| compound | symmetry | functional | remark | formation energy [eV/atom] | experiment |
|---|---|---|---|---|---|
| BaCaSbF7 | P21/c | r²SCAN | - | -3.49 | - |
| BeZnTe2 | P3m1, No. 156 | PET-OMAD-S+D3(BJ) (machine-learned potential) | - | -0.27 | - |
| Mg2ScHg | I4/mmm | r2SCAN+rVV10 | doubtful: it includes the strain energy of another functional's geometry | -0.27 | - |
| β-FeB | Pnma, No. 62 | optB88-vdW | - | -0.33 | formation enthalpy -71.2 kJ/mol (powder, 298 K) |
| PbHgSn2SeS3 | Cm, No. 8 | LDA | doubtful: it includes the strain energy of another functional's geometry | -0.43 | - |
| TiAl3-type TaPd3 | - | BEEF-vdW | - | -0.43 | formation enthalpy -144.4 kJ/mol, or -0.3742 eV/atom (direct synthesis calorimetry at 1473 K) |
| MnPdPtGa | I-4m2, No. 119 | r²SCAN | - | -0.65 | - |
| Hf5Tl2N3 | R-3m, No. 166 | PET-OMat-S (machine-learned potential) | - | -1.10 | - |
| YSc4GaN6 | P-3m1, No. 164 | LDA | - | -1.90 | - |
| ordered MnIn0.2Al0.8 | P4/mmm, No. 123 | GGA-PBEsol | - | -0.13 | - |
| CaMgPd2Ga2 | P-3m1, No. 164 | GAM | doubtful: it relaxed to a cell whose proportions differ from the given one's by over 8% | -0.52 | - |
| Ge2Si | I4/mmm, No. 139 | r2SCAN-L | - | 0.55 | - |